formula  symmetry  theory  E_form [eV per atom]  measured
Y2Se3Br  C2/m  rev-vdW-DF2  -1.8  -
BiK3S4  Cmc21  PET-OMat-S+D3(BJ) (machine-learned potential)  -0.9  -
HoBS3  P63/m  r2SCAN+rVV10  -1.3  -
BaTiWO6  P312  HSE06  -2.8  -
Cd3Se3O10  P21  r²SCAN  -1.1  -
HfMgBi2O6  P21/c  r²SCAN  -2.3  -
BiPdBa  P213  r²SCAN  -0.8  -
AlMnKH7  Cmme  GGA-PBE  -0.1  -
AtIBr  P-1  r2SCAN+rVV10  0.0  -
Re3Sc2Li  P63/mmc  r²SCAN  -0.2  -
Ni3Sc2S2  R-3m  r²SCAN  -0.9  -
Co15La2Br2  P-3  r²SCAN  -0.3  -
U3BC3  P4/mmm  r²SCAN  -0.4  -
KCd2  Imma  r²SCAN  -0.1  -
BiCs3  Cmcm  GGA-PBE  -0.2  -
Na3Sn5  I4/mmm  r²SCAN  -0.1  -
Al2Be3NiTi3  P-62m  r²SCAN  -0.3  -
cubic Laves phase Mo2Zr  -  PET-OMAD-S (machine-learned potential)  -0.1  formation enthalpy = -17.4 kJ/mol, or -0.06011 eV/atom (powder, high-temperature direct synthesis calorimetry)
IrRuWTi  P4mm  r²SCAN  -0.2  -
TaTlO2I2  P4/mmm  r2SCAN+rVV10  -1.7  -
Pb2Cs2Te3  R32  r²SCAN  -0.7  -
PdCl2  Immm  r2SCAN+rVV10  -0.7  PdCl2 (phase not stated): formation enthalpy = -41 kcal/mol (298 K)
BiBO3  Pna21  r²SCAN  -1.9  -
CuNa4Cs  I4/mcm  r²SCAN  0.2  -